[HSE06 hybrid DFT] triiron aluminide (Fm3̄m, cubic), (111)-plane biaxial strain: +1.2%: lowest zone-centre optic mode frequency (negative when imaginary) = 193.7 1/cm
[DFT (PBEsol)] Ba₄Ta₂O₉ (P6₃/m, hexagonal): formation energy from the elements = -3.1 eV per atom
[r2SCAN meta-GGA] Fe₃Ni₂ (R3̄m, rhombohedral): V/N = 11 Å3/atom
[PBEsol+DMFT] Co₃Cu₄ (R3m, rhombohedral): largest long-lived d-shell local moment in the paramagnetic state = 0.852 Bohr magnetons, instantaneous d-shell moment (maximum over sites) = 1.620 Bohr magnetons, quasiparticle mass enhancement = 2.272
[r2SCAN+rVV10] Ge4Te3Se (R3m): calculated minimum direct band gap with spin-orbit coupling = 0.31 eV
[r2SCAN+rVV10] PtGeO₄ (C2/m, monoclinic): main component V_zz of the EFG tensor at Ge = 7.22 ×10²¹ V/m², electric field gradient asymmetry η at the germanium nucleus = 0.32, Ge NQCC (absolute value) = 34.2 MHz, position of the highest-frequency peak in the germanium NQR spectrum = 5.65 MHz
[r2SCAN+rVV10 shifted to the HSE06 gap] Cs2U2S5 (Cmce): RI (long-wavelength limit) = 2.48, high-frequency dielectric constant = 6.13, n(589 nm) = 2.99, optical anisotropy Δn in the long-wavelength limit = 0.338, Δn at 589 nm = 0.889, E_onset (direct absorption, α = 1/μm) = 2.11 eV
[HSE06 hybrid DFT] MgAl₂Se₄ (R3̄m, rhombohedral), Se_Al: (−1/−3) thermodynamic transition level above the valence band edge = 1.74 eV, (−1/−3) thermodynamic transition level below the conduction band edge = 0.34 eV
[r2SCAN meta-GGA] sodium octafluoroprotactinate(V) (Pm3̄m, cubic): formation energy from the elements = -3.6 eV per atom
[r2SCAN meta-GGA] Sr₂Zn₆Sn₃ (P31m, trigonal), V_Zn⁰ (8-fold site), 33-atom supercell, elemental reference states (remark: doubtful: it includes the strain energy of another functional's geometry): formation enthalpy = 0.8 eV
[r2SCAN meta-GGA] EuZn₂Ge₂ (I4/mmm, tetragonal): interband ε_2 averaged over 800–2500 nm = 22
[r2SCAN meta-GGA] NbO (Pm-3m): bulk elastic modulus = 260 GPa
[r2SCAN meta-GGA] MgCu₄Sn (F4̄3m, cubic): average Bader charge of Mg = 1.62 e, average Bader charge of Cu = -0.36 e, average Bader charge of Sn = -0.19 e
[r2SCAN with HSE06 band edges] BiScO₄ (Cmmm, orthorhombic), V_Sc: ZPL energy for hole capture by the +1 charge state = 0.90 eV, relaxation energy for hole capture in charge state +1 = 0.56 eV, average phonon energy for hole capture in charge state +1 = 45 meV, lower bound on the Huang–Rhys factor S for hole capture in charge state +1 = 12.5, classical NMP hole-capture barrier (initial charge state +1) = 0.05 eV
[r2SCAN meta-GGA] SrCaPd₂Zn (Imm2, orthorhombic), (001) face, outermost layer Ca, subsurface Pd₂Zn: workfunction = 2.3 eV
[r2SCAN meta-GGA] Zr₃Fe₄Ge₂ (P6̄2m, hexagonal): main component V_zz of the EFG tensor at Zr = -0.80 ×10²¹ V/m², electric field gradient asymmetry η at the zirconium nucleus = 0.38, Zr NQCC (absolute value) = 3.40 MHz, position of the highest-frequency peak in the zirconium NQR spectrum = 0.993 MHz, main component V_zz of the EFG tensor at Ge = -1.49 ×10²¹ V/m², electric field gradient asymmetry η at the germanium nucleus = 0.31
[r2SCAN meta-GGA] La₃Pt₄Al₄ (Immm, orthorhombic): Fermi-level density of states = 0.43 per eV per atom
[r2SCAN meta-GGA] Sr₅Ga₆O₁₄ (P2₁/c, monoclinic): average volume of strontium atoms by Bader partitioning = 17.0 Å^3, average volume of gallium atoms by Bader partitioning = 9.1 Å^3, average volume of oxygen atoms by Bader partitioning = 16.0 Å^3
[r2SCAN+rVV10 shifted to the HSE06 gap] Li₂Ba₂SbAs (P6̄m2, hexagonal): RI (long-wavelength limit) = 2.87, high-frequency dielectric constant = 8.25, n(589 nm) = 3.83, optical anisotropy Δn in the long-wavelength limit = 0.181, Δn at 589 nm = 0.288, E_onset (direct absorption, α = 1/μm) = 1.52 eV
[PET-MAD, by classical dynamics] Al₂WO₆ (P3̄1m, trigonal), temperature: 1600: mean linear thermal expansion coefficient from 300 to 1600 K by molecular dynamics with a universal interatomic potential = 9.2 ppm/K
[r2SCAN shifted to the HSE06 gap] InGa₂N₃ (Cmc2₁, orthorhombic): RI (long-wavelength limit) = 2.35, high-frequency dielectric constant = 5.51, n(589 nm) = 2.56, optical anisotropy Δn in the long-wavelength limit = 0.019, Δn at 589 nm = 0.009, E_onset (direct absorption, α = 1/μm) = 2.18 eV; vs lab value: InGa2N3 (alloy, P63mc): electronic permittivity = 5.48 (film, NIR-UV spectroscopic ellipsometry)
[r2SCAN+rVV10] Na2InPuBr6 (R3): energy above the convex hull = 41 meV per atom, cohesion energy = 3.35 eV per atom, density ρ = 4.47 g/cm³, formation energy with SOC = -1.586 eV per atom
[r2SCAN meta-GGA] CaSb₂S₃O (Cm, monoclinic), lattice fixed to that of CaIn₂S₃O: mean nearest-neighbour (NN) spacing = 2.390 Å, d_avg (Sb site to first-shell neighbours) = 2.502 Å
[r2SCAN meta-GGA] Y8P3NSe3 (R-3m): average volume of yttrium atoms by Bader partitioning = 17.9 Å^3, average volume of phosphorus atoms by Bader partitioning = 31.8 Å^3, average volume of nitrogen atoms by Bader partitioning = 19.1 Å^3, average volume of selenium atoms by Bader partitioning = 32.7 Å^3